With PBEsol+DMFT, we obtain for W2VSe6 (Cm) a Sommerfeld coefficient γ of 14.958 mJ/(mol K²).

Calculations on Nb2MoS2Se4 (P3m1) (uniaxially strained by -1.2% along [11-20]) with PBEsol+DMFT yield a Sommerfeld coefficient γ of 16.236 mJ/(mol K²).

Calculations on MnMoP2 (P63/mmc) with PBEsol+DMFT yield a Sommerfeld coefficient γ of 30.400 mJ/(mol K²).

Calculations on TiAl (P63/mmc) with PBEsol+DMFT yield a Sommerfeld coefficient γ of 6.470 mJ/(mol K²).

Calculations on Cr3Mn (Cmcm) with PBEsol+DMFT yield a Sommerfeld coefficient γ of 14.752 mJ/(mol K²).

Calculations on TaTi (P4/nmm) with PBEsol+DMFT yield a Sommerfeld coefficient γ of 10.374 mJ/(mol K²).

With PBEsol+DMFT, we obtain for CuAl2-type Cr2B a Sommerfeld coefficient γ of 8.199 mJ/(mol K²). In the lab, Cr2B (Fddd) shows a Sommerfeld coefficient of 11.1 mJ/(mol K²) (from 2 to 10 K, from the heat capacity, on a polycrystal).

Calculations on Rh2InSn3 (Fmm2) with PBEsol+DMFT yield a Sommerfeld coefficient γ of 6.546 mJ/(mol K²).

Calculations on ZrNiCuSi2 (I-4m2) with PBEsol+DMFT yield a Sommerfeld coefficient γ of 3.220 mJ/(mol K²).

Calculations on ordered Hf0.5Ti0.5N (Pmma) with PBEsol+DMFT yield a Sommerfeld coefficient γ of 1.612 mJ/(mol K²).

Calculations on TiIr2B4 (Immm) (same cell size and shape as TiCo2B4) with PBEsol+DMFT yield a Sommerfeld coefficient γ of 5.621 mJ/(mol K²).

Calculations on Co3Ni2 (P4/mmm) with PBEsol+DMFT yield a Sommerfeld coefficient γ of 83.85 mJ/(mol K²).